First-principles data

With PBE, we obtain for PtCu3 in Pm-3m an energy of formation of -0.13 eV/atom. Measurements on it find a formation enthalpy of -43.2 kJ/mol. Calculations on TlBi2 in #194 with r2SCAN yield an energy of formation of 0.08 eV/atom.